Simulation summary

Calculations on β-Ti3Au (Pm-3n) with r2SCAN meta-GGA yield a maximum magnetic moment on an individual atom of 0.29 Bohr magnetons, a saturation magnetization of 0.00 T, an abs((N_↑ − N_↓)/(N_↑ + N_↓)) at E$_F$ of 0.00 % and an energy gain of the FM state over the most stable alternative spin configuration of -4 meV per magnetic atom.

With r²SCAN+U, we obtain for PtCrO2 (R-3m) a maximum magnetic moment on an individual atom of 2.40 Bohr magnetons, a saturation magnetization of 0.00 T, an abs((N_↑ − N_↓)/(N_↑ + N_↓)) at E$_F$ of 0.00 % and an energy gain of the FM state over the most stable alternative spin configuration of -27.5 meV per magnetic atom.

With r2SCAN meta-GGA, we obtain for Pu2Si3 (Cmcm) a maximum magnetic moment on an individual atom of 5.06 Bohr magnetons, a saturation magnetization of 0.00 T, an abs((N_↑ − N_↓)/(N_↑ + N_↓)) at E$_F$ of 0.00 % and an energy gain of the FM state over the most stable alternative spin configuration of -96 meV per magnetic atom.

Calculations on TiTa$_2$Fe$_2$GeC$_3$ (P4/mmm) with r2SCAN meta-GGA yield a maximum magnetic moment on an individual atom of 2.04 Bohr magnetons, a saturation magnetization of 0.00 T, an abs((N_↑ − N_↓)/(N_↑ + N_↓)) at E$_F$ of 0.00 % and an energy gain of the FM state over the most stable alternative spin configuration of -30.4 meV per magnetic atom.

Calculations on Mn (Im$\bar{3}$m) with r2SCAN meta-GGA yield a maximum magnetic moment on an individual atom of 3.83 Bohr magnetons, a saturation magnetization of 0.00 T, an abs((N_↑ − N_↓)/(N_↑ + N_↓)) at E$_F$ of 0.00 % and an energy gain of the FM state over the most stable alternative spin configuration of -259 meV per magnetic atom. As measured, Mn (γ) has an ordered moment of 2.4 μB (for Mn, antiferromagnetic).

With r2SCAN meta-GGA, we obtain for GeMo2N4 (Aem2) a maximum magnetic moment on an individual atom of 0.94 Bohr magnetons, a saturation magnetization of 0.00 T, an abs((N_↑ − N_↓)/(N_↑ + N_↓)) at E$_F$ of 0.00 % and an energy gain of the FM state over the most stable alternative spin configuration of -168.8 meV per magnetic atom.

Calculations on KTi₂F₇ (#139) with r²SCAN+U yield a maximum magnetic moment on an individual atom of 0.66 Bohr magnetons, a saturation magnetization of 0.00 T and an energy gain of the FM state over the most stable alternative spin configuration of -15 meV per magnetic atom.

With HSE06 hybrid DFT, we obtain for Cu2AlS3 (Cc) a maximum magnetic moment on an individual atom of 0.29 Bohr magnetons and a saturation magnetization of 0.10 T.

With r2SCAN meta-GGA, we obtain for Sr$_2$RuO$_6$I (P4/nmm) (remark: the magnetic order is undecided) a maximum magnetic moment on an individual atom of 0.78 Bohr magnetons, a saturation magnetization of 0.07 T, an abs((N_↑ − N_↓)/(N_↑ + N_↓)) at E$_F$ of 2 % and an energy gain of the FM state over the most stable alternative spin configuration of 2 meV per magnetic atom.

With r²SCAN+U, we obtain for CaCoSi2O6 (C2/c) a maximum magnetic moment on an individual atom of 2.63 Bohr magnetons, a saturation magnetization of 0.00 T and an energy gain of the FM state over the most stable alternative spin configuration of -2 meV per magnetic atom. Experimentally, CaCoSi2O6 (C2/c) has an ordered moment of 3.3 μB (for Co, neutron powder diffraction).

With r2SCAN meta-GGA, we obtain for InNb$_{16}$V$_{15}$O$_{80}$ (Cm) (remark: the magnetic order is undecided) a maximum magnetic moment on an individual atom of 0.23 Bohr magnetons, a saturation magnetization of 0.01 T and an abs((N_↑ − N_↓)/(N_↑ + N_↓)) at E$_F$ of 75 %.

With r²SCAN+rVV10, we obtain for NiFeAl$_2$S$_5$ (Cm) (remark: the magnetic order is undecided) a maximum magnetic moment on an individual atom of 3.60 Bohr magnetons, a saturation magnetization of 0.02 T, an abs((N_↑ − N_↓)/(N_↑ + N_↓)) at E$_F$ of 38 % and an energy gain of the FM state over the most stable alternative spin configuration of -22 meV per magnetic atom.